Calculated properties

formula & space group & case & method & computed band gap [eV] & measured \\
\hline
InSO3H & P-1 & on the lattice of InSeO3H & HSE06 & 2.58 & - \\
Cd$_{2}$SnGeN$_{4}$ & I$\bar{4}$ & - & HSE06 & 1.28 & - \\
C$_{20}$H$_{15}$NS & P2$_{1}$ & - & r2SCAN+rVV10 & 2.71 & - \\
wurtzite InP & P6$_{3}$mc & +0.75% [0001]/[1$\bar{1}$00] shear strain & optB86b-vdW & 0.58 & InP (P63mc): band gap 1.42 eV (nanostructure, 300 K, photoluminescence) \\
Pb$_{8}$Zr$_{4}$Ti$_{3}$SiO$_{24}$ & I4mm & - & r2SCANh & 3.30 & - \\
Hf$_{2}$Se & P6$_{3}$/mmc & - & r²SCAN & 0.00 & - \\
K$_{2}$MnSn$_{3}$O$_{8}$ & R3m & - & HSE06 & 2.19 & - \\
alpha2-Ti$_{3}$Al & - & - & SCAN & 0.00 & band gap 0 eV (metallic, no gap) \\
Rb$_{2}$GeBr$_{2}$I$_{2}$ & I4/mmm & under biaxial strain of -2% in the (001) plane & vdW-DF2 & 1.31 & - \\
La$_{4}$PtGa$_{12}$ & Im$\bar{3}$m & - & r²SCAN & 0.00 & - \\
Na$_{2}$LiAgI$_{4}$ & Pmn2$_{1}$ & - & r2SCAN+rVV10 & 3.57 & - \\
MnSe$_{2}$Br & C2/m & - & r2SCAN+rVV10 & 0.00 & - \\
Zr$_{2}$AuGa & Pmm2 & - & HSE06 & 0.00 & - \\
InGa$_{2}$N$_{3}$ & P3m1 & under biaxial strain of +2.4% in the (0001) plane, other dimensions fixed & r²SCAN & 0.67 & - \\
YSc$_{5}$AlN$_{7}$ & R3m & under uniaxial strain of -3% in the [1$\bar{1}$00] direction, other dimensions fixed & r²SCAN & 0.33 & - \\
Zr$_{6}$In$_{2}$N & Fm$\bar{3}$m & (1 1 1) surface, 20.6 Å thin film & PBEsol & 0.00 & - \\